DFT results

Q: What does r²SCAN with independent particles and HSE06's gap, at long wavelengths give for β-tin(II) tungstate?
A: The Δn(ω→0) in the IPA is 0.000 and the long-wavelength refractive index (IPA) is 2.06.

Task: estimate the r2SCAN result for ordered Sn0.5Ge0.5O2 (Pmmm) (remark: doubtful: it includes the strain energy of another functional's geometry).
Answer: E_f -1.79 eV/atom

Q: What does r2SCAN give for Li2ZnGe (P6_3/mmc)?
A: The electrical resistivity due to phonon scattering at 300 K in the direction of highest conductivity, calculated with r²SCAN is 20.21 μΩ-cm, the ratio of the largest to the smallest principal resistivity calculated with r2SCAN is 4.81, the phonon-limited resistivity at 77 K from the Ziman formula (r2SCAN) is 3.92 μΩ-cm, the phonon-limited (1/ρ)(dρ/dT) at T = 300 K from r2SCAN is 0.38 % per K, the electron transport lifetime τ_tr at 300 K (Drude model, r2SCAN) is 24.0 fs and the plasma energy ħω_p (r2SCAN) is 2.72 eV.

Q: What does PBEsol give for ZnSe (zinc monoselenide)?
A: The longitudinal sound velocity v_l (polycrystalline) is 4.416 km/s, the transverse acoustic velocity v_T in polycrystalline form is 2.332 km/s and the elastic Debye temperature θ_D is 275.4 K.
When ZnSe (F-43m) is measured, the longitudinal speed of sound is 4.58 km/s, the transverse speed of sound is 2.46 km/s and the Debye temperature is 276 K.

Task: estimate the PBE result for CsFeP (P4/nmm).
Answer: density ρ 3.99 g cm⁻³, decomposition energy (negative if stable) -2 meV atom⁻¹, atomization energy per atom 3.47 eV/atom and N(E_F) 0.90 per eV per atom

Task: estimate the r2SCAN result for W2NbC3 (P-6m2).
Answer: cell volume per atom 10.8 Å^3/atom

Task: estimate the r²SCAN+rVV10 result for Ba(OH)2·3H2O (Pm).
Answer: cell volume per atom 8.3 Å^3/atom
Measurements on BaH8O5 (Pnma) find a volume of 9.28 Å³/atom (diffraction).

Q: What does r2SCAN give for Nb4Re3Ge (Im-3m)?
A: The theoretical band-gap energy is 0.00 eV.

Task: estimate the rev-vdW-DF2 result for BaBi2O6 (P-31m).
Answer: E_f -1.47 eV/atom

Task: estimate the r2SCAN result for Na4AgAu (P4/mcc).
Answer: electrical resistivity due to phonon scattering at 300 K in the direction of highest conductivity, calculated with r²SCAN 2.40 μΩ-cm, ratio of the largest to the smallest principal resistivity calculated with r2SCAN 4.87, phonon-limited resistivity at 77 K from the Ziman formula (r2SCAN) 1.06 μΩ-cm, phonon-limited (1/ρ)(dρ/dT) at T = 300 K from r2SCAN 0.345 % per K, electron transport lifetime τ_tr at 300 K (Drude model, r2SCAN) 29.1 fs and plasma energy ħω_p (r2SCAN) 5.75 eV

Task: estimate the PBEsol result for MoSiC2 (P-4m2).
Answer: elastic Debye temperature θ_D 484.0 K

Q: What does PBE give for NiCoO2 (R-3m)?
A: The density ρ is 6.38 g cm⁻³, the decomposition energy (negative if stable) is 28 meV atom⁻¹, the atomization energy per atom is 4.85 eV/atom and the N(E_F) is 0.26 per eV per atom.

Q: What does r2SCAN give for Li5Au2Ge2 (P-3m1)?
A: The density ρ is 6.98 g cm⁻³, the decomposition energy (negative if stable) is 0 meV atom⁻¹, the atomization energy per atom is 2.98 eV/atom and the N(E_F) is 0.16 per eV per atom.

Q: What does r²SCAN+rVV10 with independent particles and HSE06's gap, at 589 nm give for SbAs3S6 (Pc) (gap: HSE06, wavelength: 589, thickness: 500)?
A: The refractive index at 589 nm (for photon energies below the direct gap) is 2.84 and the birefringence at 589 nm (if below the direct band gap) is 0.305.

Q: What does PBEsol+DMFT at 600 K with a fixed double counting give for Ni2TeI (P4mm) (double counting: fixed, kelvin: 600)?
A: The proportion of states on the magnetic ions at the poorer edge of the DMFT band gap, defined as 0 if the gap is absent or set by a broad band is 0.0 %.

Task: estimate the r2SCAN result for ScH (scandium monohydride) (P4_2/mmc).
Answer: theoretical band-gap energy 0.00 eV

Task: estimate the r2SCAN result for Zr5CuSb3 (P6_3/mcm).
Answer: cell volume per atom 20.8 Å^3/atom

Task: estimate the r2SCAN result for NaZn2GaO4 (I-42m).
Answer: m_h* along the heaviest direction 2.00 mₑ, VB1–VB2 splitting at the VBM 0.18 eV, smallest vertical gap to the next band up among states near the conduction band edge 4.25 eV and closest approach in energy of the top valence band to the next lower band around the VBM 0.10 eV

Q: What does r2SCAN give for Ti3Sn (Cmcm)?
A: The modulus of the electron spin polarization P(E_F) is 0.0 %.

Q: What does r²SCANh give for ordered Ge0.5Si0.5Sb0.5P1.5 (Pnma)?
A: The net magnetization is 0.00 Bohr magnetons per atom.

Task: estimate the r²SCAN+rVV10, for the best-conducting or the mean polarisation result for ThTe (Fm-3m).
Answer: ħω_p of the lowest plasmon (most conductive polarisation or polarisation average) 11.79 eV

Task: estimate the r²SCAN+U result for Mn3TiO6 (R3).
Answer: theoretical minimum direct band gap 1.27 eV

Task: estimate the r²SCAN+rVV10 result for Zn4SiTe6 (C222).
Answer: E_f -0.40 eV/atom

Q: What does r²SCAN+rVV10 give for Ag2SnTe3 (Cc)?
A: The net magnetization is 0.00 Bohr magnetons per atom.

Q: What does PBEsol give for ordered Sc0.25In0.25Al0.5N (P4mm) (remark: doubtful)?
A: The one-third of the trace of the high-frequency dielectric tensor is 8.309 and the n_avg (long-wavelength limit, mean over directions) is 2.883.

Q: What does r2SCAN give for BaZnBiSb (I4/mmm)?
A: The density ρ is 7.04 g cm⁻³, the decomposition energy (negative if stable) is 7 meV atom⁻¹, the atomization energy per atom is 2.80 eV/atom and the N(E_F) is 0.15 per eV per atom.

Task: estimate the PBE result for Na4ICl3 (Pm-3m).
Answer: theoretical band-gap energy 4.43 eV

Q: What does PBEsol give for Pt2Al3 (P-3m1) (+1% uniaxial strain along [0001])?
A: The ρλ along the c-axis is 27.33 10⁻¹⁶ Ω m², the total energy per atom referenced to zero strain is 1.234 meV atom⁻¹ and the σ_uniaxial (tensile > 0) is 2.494 GPa.

Task: estimate the r²SCAN+rVV10 result for CaO2 (calcium dioxide) (Pa-3).
Answer: net magnetization 0.00 Bohr magnetons per atom

Task: estimate the PBE+D3(BJ) result for 2H-stannic sulfide (-3% biaxial strain in the (0001) plane).
Answer: bulk modulus B 42 GPa
In the lab, SnS2 (berndtite, P-3m1) shows a bulk modulus of 29 GPa (single crystal, isothermal, linear P-V fit to 5 GPa, static compression).

Q: What does r²SCAN+U fit to orders, Monte Carlo give for CsFeO2 (Fd-3m)?
A: The Néel point from a spin-model fit to magnetic orders is 943 K.

Task: estimate the r²SCAN+rVV10 result for Be2AlF7 (R-3).
Answer: total (electronic + ionic) dielectric constant 3.4